LaxY1−xScO3 (x = 0.25) (space group Pnma), random-alloy phase
functional: r²SCAN
atomic volume: 12.5 Å^3/atom

In1 O4 Rh1 Sr1 (space group P2/c)
functional: r²SCAN
atomic volume: 14.6 Å^3/atom

alpha-manganese(II) pyrovanadate
functional: r2SCAN+U
atomic volume: 12.8 Å^3/atom
expt.: Mn2V2O7 (C2/m): volume = 12.85 Å³/atom (diffraction)

rhombohedral erbium oxide fluoride
functional: PBEsol
atomic volume: 12.7 Å^3/atom

Cl1 In1 S2 Sr1 (space group C2/m)
functional: PBEsol
atomic volume: 27.4 Å^3/atom

aluminium thiophosphate (AlPS4) (space group I-4), biaxially strained by -2% in the (001) plane
functional: PET-OMAD-S (machine-learned potential)
atomic volume: 21.6 Å^3/atom
expt.: unstrained AlPS4 (P222): volume = 23.99 Å³/atom (diffraction)

cadmium metaborate (CdB2O4) (space group Cccm), -1.6% [100] uniaxial strain
functional: PBEsol
atomic volume: 9.3 Å^3/atom

Sc3 Y13 (space group Amm2)
functional: r²SCAN
atomic volume: 32.0 Å^3/atom